{"compound": "trigonal SrLaCu2Si2(0001) slab", "space_group": "#164", "system": "terminated by half a layer of Sr, with CuSi beneath", "method": "r2SCAN", "surface energy [J/m2]": 1.14}
{"compound": "HoB2", "space_group": "P6/mmm", "method": "SCAN", "energy of formation [eV/atom]": -0.64}
{"compound": "germanium nitride (10-10)/titanium trisulfide (001) stack", "method": "r²SCAN+rVV10 with HSE06 band edges", "valence offset (film less substrate) [eV]": -0.03, "conduction offset (film less substrate) [eV]": 2.70}
{"compound": "fresnoite (Ba2TiSi2O8)", "method": "r2SCAN", "electron density of states mass [m_e]": 7.1, "effective density of conduction states at 300 K [per cm³]": 4.7e+20, "distance to the next conduction band [eV]": 0.04, "hole mass [m_e]": 3.9, "hole density of states mass [m_e]": 12, "effective density of valence states at 300 K [per cm³]": 1e+21}
{"compound": "monoclinic C9H15NO7", "space_group": "#4", "method": "HSE06", "calculated band gap [eV]": 4.73}
{"compound": "orthorhombic MgSO4", "space_group": "#63", "system": "N replacing O, 8g site at (0.23, 0.46, 0.25), under growth conditions most favorable to the defect", "method": "r²SCAN with HSE06 band edges", "remark": "further charges may be stable", "formation energy with Fermi level in mid gap [eV]": 2.59}
{"compound": "monoclinic LiBeN", "space_group": "#14", "system": "missing N atom, under the most favorable growth conditions for the defect", "method": "r²SCAN with HSE06 band edges", "formation energy with Fermi level at valence band top (charge +3) [eV]": -2.10, "formation energy with Fermi level at valence band top (charge +2) [eV]": -1.88, "formation energy with Fermi level at valence band top (charge +1) [eV]": -0.95, "formation energy with Fermi level at valence band top (charge 0) [eV]": 2.25, "formation energy with Fermi level at valence band top (charge -1) [eV]": 6.14}
{"compound": "LaMgZnNbN4", "space_group": "I-4", "method": "r²SCAN with independent particles and HSE06's gap, where absorption reaches 1 per μm", "remark": "by direct transitions alone, 0.60 eV above the indirect gap", "photon energy at which absorption reaches 1 per μm [eV]": 3.65}
{"compound": "orthorhombic Pd4CuAl", "space_group": "#65", "method": "r2SCAN", "energy of formation [eV/atom]": -0.50}
{"compound": "tetragonal NaLiTe", "space_group": "#129", "expt.": "NaLiTe (Pnma): volume = 25.07 Å³/atom (diffraction)", "method": "HSE06", "volume [Å³/atom]": 24.9}
{"compound": "rhombohedral V3Ru4Si", "space_group": "#166", "method": "r2SCAN", "states at the Fermi level [per eV per atom]": 0.67}
{"compound": "BeAlSiPN2", "space_group": "Cc", "method": "r²SCAN+D3(BJ)", "mean electronic relative permittivity": 6.393, "long-wavelength refractive index (mean over directions)": 2.528}